First-principles data

Cu2HgSnSeS3 [#8] by DFT-HSE06 -> formation energy -0.40 eV per atom
Ba4GaO [Pmn21] by DFT-r2SCAN -> magnitude of e²qQ/h at the O site 1.26 MHz, position of the highest-frequency peak in the oxygen NQR spectrum 0.347 MHz
Ag2SnTeS2 [#36] by r2SCAN+rVV10 and r2SCAN -> elastic stiffness constant C11 66.6 GPa, elastic stiffness constant C12 40.4 GPa, elastic stiffness constant C13 42.7 GPa, elastic stiffness constant C22 64.1 GPa, elastic stiffness constant C23 43.3 GPa, elastic stiffness constant C33 83.0 GPa
Ta2Ni9Zn [#123] by DFT-r2SCAN -> imaginary part of the dielectric constant due to interband transitions at 3 eV 22, imaginary part of the dielectric constant due to interband transitions at 5 eV 8.2
Ba4Cu3O6Se [#229], neutral O vacancy defect (VO), 28 atoms per supercell by vdW-DF3-opt2 -> mean density of states in a window of roughly ±0.4 eV centred on EF 0.210 states/eV per atom
PtBiSe [P213], (001) surface, 6.4 Å film by MS-PBEl (remark: doubtful: it includes the strain energy of another functional's geometry) -> specific surface energy 0.44 J/m²
HfTiAgAu [P4mm] by DFT-r2SCAN -> magnitude of ms(Ti) with SOC 0.73 μB
C18H20N8O2Pd [P-1] by DFT-HSE06 -> theoretical min. direct gap 4.11 eV, theoretical SOC-corrected band gap 3.81 eV
TiAl (001)/BaSe (100), coincidence cell 2 by r2SCAN+rVV10 (remark: this method failed a lab check: work of separation) -> W_sep 1.24 J/m²
Hf3TiP4 [#156] by DFT-HSE06 -> bulk modulus B 153 GPa
Sc3MnSi3 [#12] by DFT-r2SCAN -> maximum spin moment within an atomic sphere 3.01 μB
NbHgI4 [#12] by rev-vdW-DF2 -> mean density of states in a window of roughly ±0.2 eV centred on EF 0.510 states/eV per atom
6H-ZnS, absolute temperature 600 K by DFT-r2SCAN -> phononic part of the thermal conductivity 12 W/m-K, lattice thermal conductivity κ_pure of isotopically pure material 13 W/m-K, phonon thermal conductivity for a grain size of 100 nm 5.6 W/m-K, lattice thermal diffusivity 6.0 mm²/s, CV 2.06 MJ/(m³ K), Cv-weighted anharmonic phonon linewidth as % of frequency 4.1
BaSrZnP2 [Cmc21] by r2SCAN+rVV10 -> energy above the hull (EAH) 0.0 meV atom⁻¹, cohesive energy of the solid 3.71 eV per atom, crystallographic density Dx 4.41 g cm⁻³
V2RhPd6 [#12] by DFT-r2SCAN -> DOS at EF 0.93 per eV per atom
Nb6Ni7 mu phase, (10-14) facet by DFT-r2SCAN -> WF 4.01 eV
Ce2Mg2Zn15 [#166] by DFT-r2SCAN -> total magnetic moment per atom 0.00 μB/atom
cubic Sc2O3, vacancy–N complex (VO–NO) by DFT-HSE06 -> binding energy (EF at midgap, energy cost of separating the pair) 0.84 eV, binding energy (EF at the CBM, energy cost of separating the pair) -0.17 eV, binding energy (neutral pair from neutral constituents, energy cost of separating the pair) 2.44 eV
Y7Zn3 [#38] by DFT-r2SCAN -> worst-axis resistivity scaling figure of merit ρ0 × λ 66.6 ×10⁻¹⁶ Ω m²
Na4FeO3 [P21/c] by r2SCAN+U -> average volume per atom 14.6 Å^3/atom [expt.: Na4FeO3 (Cc): volume = 14.99 Å³/atom (diffraction)]
Sn4ZrS4Se6 [#156] by r2SCAN+D3(BJ) (remark: without LO-TO splitting) -> top zone-centre optical mode 331 1/cm
Ce4O4I3Br [#99] by r2SCAN+rVV10 -> energy above the hull (EAH) 4 meV atom⁻¹, cohesive energy of the solid 5.93 eV per atom, crystallographic density Dx 6.13 g cm⁻³
Y8ZnTe4S3 [#166] by r2SCAN+rVV10 -> occupation n_5p per Te atom 4.6, occupied Te 5p band center relative to the Fermi level -4.07 eV, occupation n_3p per S atom 4.6, occupied S 3p band center relative to the Fermi level -5.37 eV
CaMg2AsP [#65] by r2SCAN50 -> theoretical band gap 2.70 eV
BaSi2 [#191], substitutional Li impurity at the Si site (LiSi), 1 out of 24 by PET-OMat-S (machine-learned potential) -> energy of substitution -0.60 eV
Co2C [#58], ε_[100] = -2.4%, uniaxial by DFT-PBEsol -> lowest zone-centre optic mode frequency (negative when imaginary) 150.7 1/cm
MnFe2Ge [#216], (110) facet, 6.0 Å thick by DFT-HSE06 (remark: doubtful) -> WF 4.60 eV
YZnSn2 [#123] by DFT-r2SCAN -> 4d-projected local density of states at the Fermi level per eV per yttrium atom 0.59, 3d-projected local density of states at the Fermi level per eV per zinc atom 0.007, 5s-projected local density of states at the Fermi level per eV per tin atom 0.076, 5p-projected local density of states at the Fermi level per eV per tin atom 0.39
Rh5Pt3 [#123] by DFT-r2SCAN (remark: metallic, and in good metals electrons carry most of the heat) -> ratio of bulk to shear moduli (K/G) 2.11, compressional wave velocity 5.25 km/s, shear-wave speed cs 2.83 km/s, vm 3.16 km/s, Debye temperature TD 388 K, minimal lattice thermal conductivity (k_min) 1.0 W/m-K
LaAu2InO4 [R3] by DFT-r2SCAN -> formation energy -1.74 eV per atom
ZrGa [#141] by DFT-r2SCAN -> resistivity ρ at 300 K 32.0 μΩ·cm
YbCl2 [#61], (121) facet by DFT-r2SCAN -> specific surface energy 0.31 J/m²